First-principles data

## amorphous Zr–Ti–O (18.3 at.% Zr, 15 at.% Ti and 66.7 at.% O)
r2SCAN+rVV10 results
remark: a learned potential made the glass
density: 4.86 g/cc

## Y8CuTe4Se3 in #166
r2SCAN+rVV10 results
λ_dip (reflectance): 510 nm
reflectance at the dip minimum: 21 %

## L12 Ni3In, ε = +2.4% along [001], all other strain components zero
PBEsol results
lowest ω_opt(Γ) (< 0 if imaginary): 120.7 1/cm

## La6Pd13Zn4 in #229
r²SCAN results
elastic shear modulus: 36.2 GPa
Young's modulus E: 97.4 GPa
ν: 0.35
density: 8.98 g/cc
modulus of hydrostatic compression: 106 GPa
universal elastic anisotropy index: 0.49

## TiPd6Sn in #123
r²SCAN results
Ti 3d orbital occupancy per atom: 2.6
DOS-weighted average of E − E_F over occupied Ti 3d states: -2.78 eV
Pd 4d orbital occupancy per atom: 9.3
DOS-weighted average of E − E_F over occupied Pd 4d states: -3.22 eV
Sn 5s orbital occupancy per atom: 1.4
DOS-weighted average of E − E_F over occupied Sn 5s states: -7.84 eV

## La(BH4)3 in #226
r²SCAN results
electron effective mass m_n* (density of states): 40 m₀
effective density of states in the conduction band at 300 K: 6.3e+21 per cm³
CB1–CB2 separation: 0.00 eV
valence-band hole effective mass: 1.3 m₀
density-of-states mass m_d* for holes: 3.6 m₀
N_V (300 K): 1.7e+20 per cm³

## Ca2Pt6GaB in #166
r²SCAN results
imaginary part of the dielectric constant due to interband transitions at 0.5 eV: 27
imaginary part of the dielectric constant due to interband transitions at 0.75 eV: 22
imaginary part of the dielectric constant due to interband transitions at 1 eV: 19
imaginary part of the dielectric constant due to interband transitions at 1.25 eV: 24
imaginary part of the dielectric constant due to interband transitions at 1.5 eV: 28
imaginary part of the dielectric constant due to interband transitions at 2 eV: 19

## Y2ZnS4 in #62
r2SCAN shifted to the HSE06 gap results
n (E ∥ a, λ = 589 nm): 2.41
index of refraction for b-polarized light (589 nm): 2.43
n_c(589 nm): 2.41

## Ag2SnSe2S in Cmc21, Sb on Sn's site, in the growth that favours it most
r2SCAN+rVV10 with HSE06 band edges results
remark: further charges may be stable
defect formation energy at the valence band maximum (q = +1): 0.28 eV
defect formation energy at the valence band maximum (q = 0): 0.58 eV
defect formation energy at the valence band maximum (q = -1): 0.89 eV

## ZrTi2Nb2 in P2/c
r²SCAN results
nearest-neighbour Nb–Nb distance: 2.64 Å
Ti–Nb nearest-neighbor distance: 2.70 Å
Zr–Ti nearest-neighbor distance: 2.85 Å

## La2YRh4Sn3 in P-4m2
r²SCAN results
imaginary part of the dielectric constant due to interband transitions at 0.5 eV: 52
imaginary part of the dielectric constant due to interband transitions at 0.75 eV: 36
imaginary part of the dielectric constant due to interband transitions at 1 eV: 30
imaginary part of the dielectric constant due to interband transitions at 1.25 eV: 21
imaginary part of the dielectric constant due to interband transitions at 1.5 eV: 16
imaginary part of the dielectric constant due to interband transitions at 2 eV: 17

## Ac2RhSi3 in #69
r²SCAN results
reflectance at 450 nm: 45 %
reflectance at 550 nm: 48 %
reflectance at 633 nm: 46 %
reflectance at 650 nm: 45 %

## CaWO4 in #88
HSE06 results
theoretical electronic band gap: 5.7 eV

## VTe2H in R3m, sheet, 1 layer
HSE06+BSE results
exciton binding energy (lowest direct state): 0.430 eV
excitation energy of the lowest-lying bright excitonic state: 1.456 eV

## PbInMoF6 in #163
r2SCAN+U shifted to the HSE06 gap results
lowest photon energy with direct absorption coefficient α_dir ≥ 1 μm⁻¹: 3.21 eV
theoretical blueshift of the absorption onset from the bandgap: 0.11 eV
lowest photon energy with direct absorption coefficient α_dir ≥ 10 μm⁻¹: 3.87 eV
optical absorption coefficient for vertical transitions at a wavelength of 589 nm: 0.00 per μm
ideal solar conversion efficiency of a 0.5 micron thick PV cell without phonon-assisted absorption: 2.7 %

## AuBe5-type UNi5
r²SCAN results
imaginary part of the dielectric constant due to interband transitions at 0.5 eV: 92
imaginary part of the dielectric constant due to interband transitions at 0.75 eV: 100
imaginary part of the dielectric constant due to interband transitions at 1 eV: 60
imaginary part of the dielectric constant due to interband transitions at 1.25 eV: 50
imaginary part of the dielectric constant due to interband transitions at 1.5 eV: 42
imaginary part of the dielectric constant due to interband transitions at 2 eV: 33

## rock-salt CrN in Fm-3m
LAK results
average volume per atom: 9 Å³/atom
measured: volume 8.92 Å³/atom (diffraction)

## Bi2O2(SO3) in #1
r2SCAN + SOC results
S_undoped(900 K) with DOS scattering: -299 μV/K

## Zr3Mn4Si4 in #71
r²SCAN results
average volume per atom: 16 Å³/atom

## C2H14F4N2O2V in #2
r2SCAN+U+rVV10 results
N 2p orbital occupancy per atom: 3.7
nitrogen 2p band centre (filled states only, valence band top at zero): -8.19 eV
H 1s orbital occupancy per atom: 0.5
hydrogen 1s band centre (filled states only, valence band top at zero): -6.92 eV
V 3d orbital occupancy per atom: 2.9
vanadium 3d band centre (filled states only, valence band top at zero): -3.21 eV

## CdCl2 in #166
r2SCAN+D3 results
theoretical electronic band gap: 4.2 eV
measured: band gap 6.4 eV (single crystal, near-normal-incidence reflectance)

## LiVHP3O10 in #13
r2SCAN+U results
average volume per atom: 13 Å³/atom

## SrGa2S4 in Fddd
r2SCAN shifted to the HSE06 gap results
lowest photon energy with direct absorption coefficient α_dir ≥ 1 μm⁻¹: 4.42 eV
theoretical blueshift of the absorption onset from the bandgap: 0.43 eV
lowest photon energy with direct absorption coefficient α_dir ≥ 10 μm⁻¹: 4.72 eV
optical absorption coefficient for vertical transitions at a wavelength of 589 nm: 0.00 per μm
ideal solar conversion efficiency of a 0.5 micron thick PV cell without phonon-assisted absorption: 0.0 %

## Mg2Ag4Ga5 in #71
r²SCAN results
silver 4d density of states at the Fermi energy per eV per silver atom: 0.061
gallium 4s density of states at the Fermi energy per eV per gallium atom: 0.094
gallium 4p density of states at the Fermi energy per eV per gallium atom: 0.44